Computed values

Compound & Symmetry & System & Theory & Remark & Result & experimental value \\
\hline
Ca3B2N4 & Pnnm, no. 58 & Pm replacing Ca, site 2a at 0 0 0, in the growth that favours it most & r2SCAN with HSE06 band edges & further charges may be stable & formation energy with Fermi level in mid gap -0.11 eV & - \\
ZrNi12 & I4/mmm, no. 139 & - & DFT (r2SCAN) & - & nearest neighbours (Ni–Ni) 2.31 Å; nearest neighbours (Zr–Ni) 2.83 Å & - \\
Ni14PdPt & Amm2, no. 38 & - & DFT (r2SCAN) & - & states at the Fermi level 0.88 per eV per atom & - \\
Li2ZnSiO4 & Pmn21, no. 31 & - & DFT (r2SCAN) & - & mean electron mass 0.46 electron masses & - \\
SrLaGa3O7 & Cmm2, no. 35 & holes & HSE06 + SOC & - & highest power factor over relaxation time (300 K) 6.9 ×10¹⁰ W/(m K² s); highest power factor over relaxation time (600 K) 11 ×10¹⁰ W/(m K² s) & - \\
NiRhTeO6 & P42nm, no. 102 & - & r2SCAN+U & may be too low, without LO-TO splitting & highest phonon frequency 737 cm-1 & - \\
inverse spinel Fe3O4 & - & - & DFT (LDA) & - & density of states within about 0.4 eV of the Fermi level 1.188 states/eV per atom; spin polarisation near the Fermi level -65.84 %; largest spin moment on one atom 3.175 μB & ordered moment = 3.82 μB (single crystal, for Fe, 298 K, A (tetrahedral) site, 1.2% Ti, room temperature uncertain) \\
FeSi2O6 & C2/c, no. 15 & - & r2SCAN+U+rVV10 & - & elastic constant (C44) 8.9 GPa; elastic constant (C55) 28.7 GPa; elastic constant (C66) 71.5 GPa; elastic constant (C15) -8.2 GPa; elastic constant (C25) -3.3 GPa; elastic constant (C35) -4.4 GPa & - \\
Ba2SrAg & P212121 & - & DFT (r2SCAN) & - & volume 48.2 Å³ per atom & - \\
alpha-NaVO3 & C2/c, no. 15 & - & PBE+U & - & volume 14.9 Å³ per atom & NaVO3 (Cc): volume = 13.74 Å³/atom (diffraction) \\
Rb3MnSc3Te8 & R-3m, no. 166 & - & r2SCAN+rVV10 & - & nearest neighbours (Mn–Te) 2.84 Å; nearest neighbours (Sc–Te) 2.92 Å; nearest neighbours (Rb–Te) 3.58 Å & - \\
CaBiSbO6 & P-31c, no. 163 & holes & r2SCAN + SOC & The holes are so heavy that they may hop rather than move in bands, which the calculation assumes & Seebeck coefficient at 600 K (doping 1e+18 per cm³) 831 μV/K; Seebeck coefficient at 600 K (doping 1e+19 per cm³) 633 μV/K; Seebeck coefficient at 600 K (doping 1e+20 per cm³) 435 μV/K; Seebeck coefficient at 600 K (doping 1e+21 per cm³) 241 μV/K & - \\
RbFeP3O9 & P1, no. 1 & - & r2SCAN+U & - & electron mass (at 10° from [11−1]) 28 m_e & - \\
amorphous Si52B25Zr23 oxide & - & - & r2SCAN+rVV10 & a learned potential made the glass; this method failed its lab check; its conductivities tend to be low & Allen-Feldman thermal conductivity at 300 K 0.695 W/(m K); thermal diffusivity at 300 K 0.375 mm²/s & - \\
R-3m RbYS2(10-14) on I-42d SiO2(100) & - & - & r2SCAN+rVV10 & - & work of separation 0.601 J/m²; shortest distance across 2.13 Å; interface dipole -2.10 eV & - \\
BaCdAsI & R-3m, no. 166 & - & r2SCAN+rVV10 shifted to the HSE06 gap & - & refractive index at 589 nm (across c) 3.05; refractive index at 589 nm (along c) 2.88 & - \\
pyrite-type GeN2 & Pa-3, no. 205 & -2% uniaxial strain along [111] & DFT (r2SCAN) & doubtful & hole mass (harmonic mean over directions) 0.491 m_e & - \\
GaCrTeO6 & P42nm, no. 102 & - & r2SCAN+U & - & volume 10.4 Å³ per atom & - \\
Na2SiTeO6 & R3 & - & DFT (r2SCAN) & - & volume 11.4 Å³ per atom & - \\
AlVO3 & P-1, no. 2 & (1 0 0) face, O termination above O and AlV, from the bulk band edges & hybrid DFT (HSE06) & - & surface electron affinity 2.81 eV & - \\
Ba2BN2F & Pnma, no. 62 & - & DFT (r2SCAN) & - & electron Frohlich coupling 3.48; electron polaron binding 155 meV; electron polaron mass 2.1 m_e; hole Frohlich coupling 4.77; hole polaron binding 219 meV; mean longitudinal polar phonon 42 meV & - \\
B3N2P & I-4m2, no. 119 & - & DFT (r2SCAN) & - & lowest optical phonon at the zone centre (negative if imaginary) 367.9 cm⁻¹; mean lattice thermal conductivity at 300 K 174.6 W/(m K); lattice thermal conductivity across the c axis at 300 K 197.1 W/(m K); mean lattice thermal conductivity at 300 K with a single isotope of each element 192.4 W/(m K) & - \\
MgNi2O3(O2) & Cmcm & (010) surface, ending in MgO2 over O & DFT (r2SCAN) & - & tensile surface stress averaged over directions -1.1 N/m & - \\
ScAgZn4 & F-43m, no. 216 & - & DFT (r2SCAN) & - & mean Bader charge (Sc) 1.52 e; mean Bader charge (Ag) -0.35 e; mean Bader charge (Zn) -0.29 e & - \\
layered perovskite Ca3Ti2O7 & - & Ca vacancy, site 8b at 0.19 0.24 0.08, in the growth that favours it most & r2SCAN with HSE06 band edges & - & formation energy with Fermi level in mid gap 1.69 eV & - \\
SnPbGe2Si8 & P1, no. 1 & - & hybrid DFT (HSE06) & - & volume 22.9 Å³ per atom & - \\
MgZrN2 & I41/amd, no. 141 & at 600 K & DFT (r2SCAN) & - & median free path (heat carriers) 43 nm; median speed (heat carriers) 4.9 km/s; median lifetime (heat carriers) 5.6 ps & - \\
Cmcm Pd3S(001) on Pm-3n Nb3Te(110) & - & - & r2SCAN+rVV10 & - & work of separation 5.12 J/m²; shortest distance across 2.50 Å & - \\
Bi2Pt2O7 & Fd-3m, no. 227 & native O interstitial, in equilibrium with the phases into which the crystal would decompose & r2SCAN with HSE06 band edges & further charges may be stable & formation energy with Fermi level in mid gap 2.32 eV & - \\
CuMg(SO4)F & P-1, no. 2 & - & an optimally tuned hybrid (PBE-based) & - & tuned share of exact exchange at short range 38.6 %; spread of the Wannier function that it's tuned on 1.45 Å² & - \\
LaFe2Ga & Pmma, no. 51 & - & DFT (r2SCAN) & - & elastic constant (C44) 42.4 GPa; elastic constant (C55) 21.6 GPa; elastic constant (C66) 64.0 GPa & - \\
TaCo3 & I4/mmm & - & DFT (r2SCAN) & - & states at Fermi level with spin-orbit coupling 0.45 per eV per atom; cohesive energy with spin-orbit coupling 5.40 eV/atom & - \\